Computed values

## (100) tetragonal In4SbTe3 surface in No. 139, 6.1 Å film
HSE06 results
workfunction: 4.54 eV

## monoclinic BiAlAg2O4 in No. 10
SevenNet-0 (machine-learned potential) results
bulk modulus K: 107 GPa

## Y3CoAg in P-1
r²SCAN results
elastic constant C24: 4.5 GPa
elastic constant C25: -2.4 GPa
elastic constant C26: -1.4 GPa
elastic constant C34: -3.7 GPa
elastic constant C35: 1.2 GPa
elastic constant C36: -2.7 GPa

## tetragonal BeNb5Si2 in No. 140, spin-orbit: if heavy
r2SCAN with the coupling to phonons results
r2SCAN electronic specific heat coefficient γ, including any spin-orbit correction: 23.92 mJ/(mol K²)

## Zr4Ti4Ag3Au in I4mm
HSE06 results
E_f: -0.13 eV atom⁻¹

## tetragonal PdV2Ti in No. 131
r²SCAN results
volume per atom: 14.6 Å³ per atom

## monoclinic Ta3Sc2C4 in No. 12
r²SCAN results
imaginary part of the interband dielectric function at 3 eV: 11
imaginary part of the interband dielectric function at 5 eV: 9.9

## trigonal ZnBaO2 in No. 152, at 300 K
r²SCAN results
frequency below which phonons contribute 50% of κL: 41 cm^-1
frequency below which phonons contribute 90% of κL: 96 cm^-1

## hexagonal Rh3BaGe2 in No. 191
PBEsol results
volume per atom: 17.9 Å³ per atom

## monoclinic Bi2O6S in No. 15
GW (G₀W₀@r2SCAN) results
calculated E_gap: 4.58 eV

## orthorhombic AuPaGe in No. 62
r²SCAN results
E_f: -0.45 eV atom⁻¹

## hexagonal Pt8LaBaB2 in No. 191
r²SCAN results
mass density: 15.14 g/cm³
energy relative to competing phases: 37 meV atom⁻¹
cohesive energy per atom: 6.05 eV atom⁻¹
density of states at the Fermi energy: 0.25 per eV per atom

## tetragonal V5Ge in No. 131, wavelength: 633, thickness: 10
r2SCAN, from the optical spectrum results
intraband plasma frequency: 2.08 eV

## trigonal TiInTe2 in No. 164
HSE06 results
largest unsigned sphere-projected magnetic moment among titanium sites: 0.89 μB

## monoclinic RuAgF7 in No. 14
r²SCAN results
b-axis hole effective mass: 0.85 m_e
effective mass of holes in the c direction: 11 m_e

## monoclinic LuY3B4 in No. 8, -0.8% biaxial strain in the (001) plane
r²SCAN results
lowest zone-center optical phonon frequency (negative if imaginary): 111.3 cm^-1

## monoclinic In3ZnAg in No. 11
r²SCAN results
product of resistivity and electron mean free path along the least favourable axis: 16.1 ×10⁻¹⁶ Ω m²

## rhombohedral Al6PtDy2Si4 in No. 166
r²SCAN results
volume per atom: 19.4 Å³ per atom
measured: volume 19.37 Å³/atom (293 K, diffraction)

## C15 Co2Ta in No. 227, dilute Al solute
r²SCAN results
remark: it replaces Ta
dissolution energy at saturation: 0.76 eV
solute relaxation volume: -3.0 Å³ per solute atom

## BaInSn in Imm2
r²SCAN results
Ba 5p orbital occupancy per atom: 6.0
band center ε_5p − EF of occupied Ba states: -14.23 eV
In 5s orbital occupancy per atom: 1.3
band center ε_5s − EF of occupied In states: -5.94 eV
In 5p orbital occupancy per atom: 2.3
band center ε_5p − EF of occupied In states: -2.96 eV

## orthorhombic BiBaO2I in No. 63, electrons
r2SCAN + spin-orbit coupling results
S at carrier concentration 1e+18 cm⁻³ and T = 300 K: -601 uV/K
S at carrier concentration 1e+19 cm⁻³ and T = 300 K: -403 uV/K
S at carrier concentration 1e+20 cm⁻³ and T = 300 K: -208 uV/K
S at carrier concentration 1e+21 cm⁻³ and T = 300 K: -57 uV/K

## 2H-NbSe2, ruthenium on the niobium site (Ru_{Nb}), 1 in 8
r2SCAN-L results
remark: doubtful: the average over energy may be far from the value at the Fermi level itself, and can even change the other way
near-Fermi-level density of states (DOS, window half-width ≈ 0.4 eV): 0.520 states/eV per atom

## crystalline Hf3NbC4 on amorphous ZrO2
r2SCAN with HSE06 band edges results
remark: a learned potential made the glass; doubtful
hole Schottky barrier: 3.771 eV

## orthorhombic Dy2BC in No. 63, spin-orbit: if heavy
r2SCAN with the coupling to phonons results
r2SCAN electronic specific heat coefficient γ, including any spin-orbit correction: 12.39 mJ/(mol K²)

## CuInSnSe4 in Imma
r2SCAN+rVV10 results
energy above the ground-state hull: 3 meV atom⁻¹
cohesive energy per atom: 3.50 eV atom⁻¹
mass density: 6.10 g/cm³
formation energy E_f calculated with spin–orbit coupling (SOC): -0.491 eV atom⁻¹
measured: CuInSnSe4 (tetragonal): density 5.58 g/cm³ (calculated from X-ray cell)

## orthorhombic Zn9Ni4Ti11 in No. 65
r²SCAN results
NN Ti–Ni separation: 2.47 Å
shortest Zn–Zn bond length: 2.58 Å
NN Ni–Zn separation: 2.61 Å
NN Ti–Zn separation: 2.71 Å

## trigonal Be2NaRb3F8 in No. 164
HSE06 results
ion-clamped dielectric constant: 1.93
refractive index: 1.39
double refraction: 0.002
normal-incidence reflectance below the band gap: 0.026
high-frequency polarizability α∞: 11.9 Å³ per formula unit

## monoclinic ZnMgSSe in No. 6, -1.6% biaxial strain in the (001) plane
PET-MAD-S 1.6+D3(BJ) (machine-learned potential) results
volume per atom: 21.9 Å³ per atom

## pseudocubic Si3P4 in P-43m, (100) surface, ending in 2 P over 2 Si, from the bulk band edges
r²SCAN results
surface electron affinity χ: 5.15 eV

## rhombohedral Nb6Ta7Te26 in No. 167
r2SCAN+D4 results
total magnetic moment per atom: 0.00 Bohr magnetons per atom

## tetragonal InIr2Ti2 in No. 127, neutral indium on the titanium site (In_{Ti}), 30-atom cell, from the pure elements
TM results
remark: doubtful: it includes the strain energy of another functional's geometry
formation enthalpy: 1.54 eV

## monoclinic In2K3I5 in No. 12
r2SCAN+rVV10 results
K 3p orbital occupancy per atom: 6.0
DOS-weighted average of E − E_VBM over occupied K 3p states: -13.63 eV
In 5s orbital occupancy per atom: 2.0
DOS-weighted average of E − E_VBM over occupied In 5s states: -2.83 eV
In 5p orbital occupancy per atom: 1.0
I 5p orbital occupancy per atom: 5.5